Calculated properties

A (11-20) slab of Hg2Zn3Se3Te2 (R3m) (4.2 Å film) was studied in HSE12, where its surface electron affinity equals 3.3 eV.
Within DFT-r2SCAN, a (100) slab of ZnNi(CN)4 (P4_2/mcm) (half a plane of Zn termination above 2 N, from the bulk band edges) is found to have a surface electron affinity of 3.6 eV.
Within DFT-r2SCAN, a (110) slab of MnAlSi (I4mm) (MnAlSi termination above MnAlSi, from the bulk band edges) is found to have a surface electron affinity of 3.5 eV.
A (10-14) slab of dolomite-type CaCo(CO3)2 (O termination above O and C, from the bulk band edges) was studied in r²SCAN+U, where its surface electron affinity equals 2.8 eV.
A (001) slab of SrSn2Se3 (Immm) (half a plane of SrSe termination above SnSe, from the bulk band edges) was studied in DFT-HSE06, where its surface electron affinity equals 2.1 eV.
Within r²SCAN+D3(BJ), a two-dimensional crystal of GeAsSe (C2/m) (2 layers) is found to have a surface electron affinity of 4.1 eV.
A (001) slab of CaCuO2 (Cmcm) (7.7 Å film) was studied in DFT-HSE06, where its surface electron affinity equals 3.6 eV.
The (01-12) surface of CdS (R3m) (ending in half a plane of Cd over S, from the bulk band edges) was studied in r²SCAN+rVV10, where its surface electron affinity equals 5.0 eV. Measurements on CdS (P63mc) find a surface electron affinity of 4.8 eV (single crystal, photoemission).